Compound, Space group, Case, Functional, Remark, Result, expt.
AuCu4Mg3Zn, Fmm2, -, PET-MAD-S 1.6 (machine-learned potential), -, V/N 15 Å³/atom, -
monoclinic BaIn4I6, Cm, -, r2SCAN+rVV10, -, shortest In–I distance 3.17 angstrom; shortest Ba–I distance 3.46 angstrom, -
triclinic HfZr3O8, P-1, -, r2SCAN, -, single-crystal elastic constant C44 88.8 GPa; single-crystal elastic constant C55 132 GPa; single-crystal elastic constant C66 91.5 GPa; single-crystal elastic constant C14 -0.3 GPa; single-crystal elastic constant C15 -2.0 GPa; single-crystal elastic constant C16 -47.7 GPa, -
CsPaIrO6, Imma, -, r2SCAN, -, enthalpy of formation -2.2 eV per atom, -
Zr3NbO, Pm-3m, -, r2SCAN, -, theoretical density 7.03 g/cm³; energy above the convex hull of competing phases 96 meV per atom; E_coh per atom 6.39 eV per atom; Fermi-level density of states 0.54 per eV per atom, -
monoclinic IrCo2Cu2Al5, C2/m, "(010) face, 6.0 Å thick film", PBEsol, -, electronic density of states near the Fermi level (within about 0.2 eV) 0.552 states/eV per atom, -
monoclinic Be2Mg2Se3S, Cm, -, PBEsol, -, V/N 20 Å³/atom, -
cubic Rh2GaAl, Fm-3m, -, r2SCAN, -, mean Bader basin volume V_Bader of Rh 18.7 Å3; mean Bader basin volume V_Bader of Ga 10.8 Å3; mean Bader basin volume V_Bader of Al 5.1 Å3, -
cubic WPd7, Fm-3m, -, PET-OMat-S (machine-learned potential), without LO-TO splitting, highest phonon wavenumber at q = 0 (without LO–TO splitting) 218 cm-1, -
CuTiRuO6, Pc, -, r2SCAN, -, modulus of rigidity 90 GPa; tensile modulus 233 GPa, -
KCdNpCl6, P-31c, -, r2SCAN+rVV10, -, shortest Cd–Cl distance 2.64 angstrom; shortest Np–Cl distance 2.75 angstrom; shortest K–Cl distance 3.09 angstrom, -
film of tetragonal Ba3SiO5 (110) on orthorhombic Sr2Sn (100), -, -, r2SCAN+rVV10, -, work of separation 1.19 J m⁻²; shortest film–substrate distance 2.34 angstrom; interface dipole potential step ΔV -1.25 eV, -
tetragonal AgInGeTe4, I-4, H_i, r2SCAN+rVV10 with HSE06 band edges, -, ZPL of the conduction-band-to-defect transition (initial charge state 0) 0.92 eV; Franck-Condon shift dFC for capture of an electron by a center of charge 0 0.61 eV, -
rhombohedral Sr2AsI, R-3m, -, r2SCAN+rVV10 shifted to the HSE06 gap, -, refractive index n (λ → ∞) 2.34; electronic part of the relative permittivity (εel) 5.48; index of refraction n for 589 nm light 2.63; long-wavelength refractive-index anisotropy 0.005; birefringence at 589 nm 0.078; lowest photon energy with direct absorption coefficient α_dir ≥ 1 μm⁻¹ 2.28 eV, -
AcSc(PO4)2, P-3m1, -, r2SCAN, -, E_hull 41 meV per atom; E_coh per atom 6.30 eV per atom; theoretical density 4.60 g/cm³; energy of formation including the spin-orbit interaction -3.205 eV per atom, -
Ta4VW, Pmmm, 2 + 2 superlattice, HSE06, -, enthalpy of formation 0.0 eV per atom, -
orthorhombic MnFe2Sn3, Cmmm, -, PBEsol, -, electronic density of states near the Fermi level (within about 0.2 eV) 0.731 states/eV per atom; spin polarization near the Fermi level -33.45 %; maximum local spin moment 2.228 μ_B, -
orthorhombic CN, Pnnm, "+1% strain along the [010] axis, no transverse cell relaxation", r2SCAN, -, lowest zone-center optical phonon frequency (negative if imaginary) 296.3 cm-1, -
In3SI7, P3m1, -, r2SCAN+rVV10, -, shortest In–S distance 2.57 angstrom; shortest In–I distance 2.93 angstrom, -
amorphous H31B27C23N19 at 2.721 g/cm³, -, -, r2SCAN+rVV10, a learned potential made the glass; the glass is under strong stress, ion-clamped dielectric constant 5.64; ε(0) 8.24, -
monoclinic LaTaO4, -, -, r2SCAN, -, "K/G 2.34; speed of longitudinal sound waves 5.32 km s⁻¹; shear wave velocity 2.77 km s⁻¹; Debye velocity 3.10 km s⁻¹; Debye temperature 387 K; κL,min 1.1 W/(m K)", -
monoclinic SnZrS2Te2, Cm, -, HSE06+D3(BJ), -, lowest zone-center optical phonon frequency (negative if imaginary) 40.21 cm-1, -
tetragonal BaRhZnIn2, P4/mmm, -, r2SCAN, -, reflectance at a wavelength of 450 nm 57 %; reflectance at a wavelength of 550 nm 49 %; reflectance at a wavelength of 633 nm 46 %; reflectance at a wavelength of 650 nm 46 %, -
hexagonal Zn2Mo3O8, P6_3mc, -, BLYP, -, calculated electronic band gap 1.6 eV, "band gap = 1.75 eV (polar hexagonal A2Mo3O8 (kamiokite type), single crystal, optical transmittance)"